- C14H16FN5O3 [P-1]: r2SCAN+rVV10 n(C 2p) per atom summed over filled states 2.6, C 2p-band center vs. VBM (occupied states) -5.71 eV, n(H 1s) per atom summed over filled states 0.6, H 1s-band center vs. VBM (occupied states) -6.71 eV, n(O 2p) per atom summed over filled states 4.5, O 2p-band center vs. VBM (occupied states) -3.81 eV
- TiNi3Al2 [P4/mmm]: r2SCAN small-sphere absorption in water over the 400–700 nm range 17 μm²/μm³, small-sphere absorption in water over the 700–1350 nm range 8.6 μm²/μm³
- BeCdSi2P4 [I-4], at 300 K: r2SCAN median mean free path of heat-carrying phonons 230 nm, median heat-carrier speed 3.2 km s⁻¹, median τ of heat-carrying phonons 72 ps
- SrZnMn(PO4)2 [P-1]: r2SCAN+U C24 -6.7 GPa, C25 6.2 GPa, C26 5.6 GPa, C34 5.8 GPa, C35 5.9 GPa, C36 3.3 GPa
- MgHfPd2Bi2 [I-42d]: HSE06+SOC Seebeck coefficient at zero doping and T = 300 K 37 uV/K, Seebeck coefficient at zero doping and T = 600 K 34 uV/K, Seebeck coefficient at zero doping and T = 900 K 23 uV/K
- Ca4Ru6O19 [I23]: r2SCAN magnetic moment per atom 0.00 μB/atom
- CS2 [Cmce], (001) surface: r2SCAN+rVV10 surface energy γ 0.10 J/m^2
- HfTcFeSb [F-43m]: r2SCAN r²SCAN energy gap without spin-orbit interaction 0.62 eV
- Ba6N3I2Cl [P-3m1]: r2SCAN+rVV10 shifted to the HSE06 gap refractive index perpendicular to the c axis at 589 nm 2.45, index of refraction for c-polarized light (589 nm) 2.47
- RuSi [Immm]: HISS min. optical phonon freq. at Γ (imag. as negative) 202.4 cm⁻¹
- CsAlP2Se3S4 [C2]: r2SCAN+rVV10 ΔH_f -0.69 eV/atom
- Zn4InGaO7 [P6_3/mmc]: GW (G0W0@r2SCAN) quasi-particle pole strength at the valence band top 0.76, Z factor at the conduction band edge 0.83
- 9R-BaRuO3 [R-3m]: r2SCAN (remark: the magnetic order is undecided) magnetic moment per atom 0.13 μB/atom; vs experimental value: BaRuO3 (3C cubic perovskite, Pm-3m): saturation moment per atom 0.16 μB
- Cs2CaPaS4 [P2/m]: r2SCAN+rVV10 m_e* (DOS) 0.79 m_0, N_c at room temperature 1.8e+19 per cm³, separation between the lowest conduction band and the next one of the same spin 0.38 eV, density-of-states mass m_d* for holes 24 m_0, N_v at room temperature 3e+21 per cm³, VB1–VB2 splitting in the spin channel of the VBM 1.93 eV
- Ag6SbAsS6 [R3], electrons: HSE06+SOC peak thermoelectric power factor per relaxation time at room temperature for a thermopower magnitude of 100 μV/K or more 8.3 ×10¹⁰ W/(m K² s)
- Ta4W3Al [Pmmm]: r2SCAN N(E_F) with SOC 0.50 per eV per atom, cohesive energy E_c including the spin-orbit interaction 7.20 eV/atom
- Ca2Pt4Ge3 [Cmce]: r2SCAN plasma frequency ω_p 4.02 eV, Fermi velocity v_F (rms) 4.95 ×10⁵ m/s, product of resistivity and mean free path 16.4 ×10⁻¹⁶ Ω m², ω_p,min 3.97 eV, max. plasma freq. 4.05 eV, figure of merit ρλ along the optimal transport axis 15.9 ×10⁻¹⁶ Ω m²
- SrCu2GeS4 [I-42m]: r2SCAN effective hole mass parallel to the ab plane 0.88 m_0, effective mass of holes in the c direction 0.90 m_0
- BaRh2In2 [C2/m]: r2SCAN C44 37.3 GPa, C55 28.7 GPa, C66 21.9 GPa, C15 -9.8 GPa, C25 -5.2 GPa, C35 -15.3 GPa
- monoclinic gallium oxide, Vac_Ga–Ca_Ga center: HSE06 (remark: Ca_Ga–v_Ga(-4) may not be converged; Ca_Ga–v_Ga can rearrange into a lower defect; v_Ga can rearrange into a lower defect) pairing energy (positive means attraction) for n-type limit, E_F = E_c -0.60 eV
- RbCr5S8 [C2/m]: r2SCAN energy above the hull (EAH) 0.0 meV per atom, E_coh per atom 4.14 eV/atom, ρ 3.76 g/cm3
- VIr [Pmma]: PBEsol min. optical phonon freq. at Γ (imag. as negative) 75.11 cm⁻¹
- ZnSiN2(010) grown on GdTaO4(001): r2SCAN+rVV10 with HSE06 band edges (remark: 4f levels left out) valence band offset (ZnSiN2 relative to GdTaO4) 1.06 eV, conduction band offset (ZnSiN2 relative to GdTaO4) 0.338 eV
- In3AsTeSe2 [Cm], mobile electrons: HSE06+SOC peak thermoelectric power factor per relaxation time at 600 K for a thermopower magnitude of 100 μV/K or more 3.7 ×10¹⁰ W/(m K² s), peak thermoelectric power factor per relaxation time at 900 K for a thermopower magnitude of 100 μV/K or more 7.9 ×10¹⁰ W/(m K² s)